DFT results

Compound	Symmetry	System	Method	Result	measured
Mg$_{2}$ZnAs$_{2}$	P3m1	-	hybrid DFT (HSE06)	calculated E$_{g}$ (direct) 1.455 eV	-
2H delafossite CuAlO$_{2}$	-	-3.6% (11-20) biaxial strain	hybrid DFT (HSE06)	calculated E$_{g}$ (direct) 3.842 eV	-
C$_{12}$H$_{6}$Se$_{6}$	C2/c	-	B3LYP	calculated E$_{g}$ (direct) 2.094 eV	-
Sr$_{3}$As$_{2}$(0001) slab	P-3m1	13.5 Å thick	WC	calculated E$_{g}$ (direct) 1.338 eV	-
Be$_{2}$Zn$_{3}$Se$_{4}$Te	R3m	-3% (11-20) biaxial strain	DFT (r2SCAN)	calculated E$_{g}$ (direct) 2.110 eV	-
post-perovskite MgGeO3	Cmcm	at 8 GPa	DFT (PBEsol)	calculated E$_{g}$ (direct) 3.173 eV	MgGeO3 (Pbca) at ambient pressure: optical gap 5.68 eV (polycrystal, 295 K, diffuse reflectance)
Li$_{2}$Ca$_{2}$BrCl$_{5}$	P1	-	HSEsol	calculated E$_{g}$ (direct) 6.584 eV	-
Rb$_{2}$TlI$_{3}$	Immm	-1.5% (001) biaxial strain	HISS+SOC	calculated E$_{g}$ (direct) 3.767 eV; elastic strain energy 1.444 meV per atom; mean in-plane stress (negative in compression) -0.329 GPa	-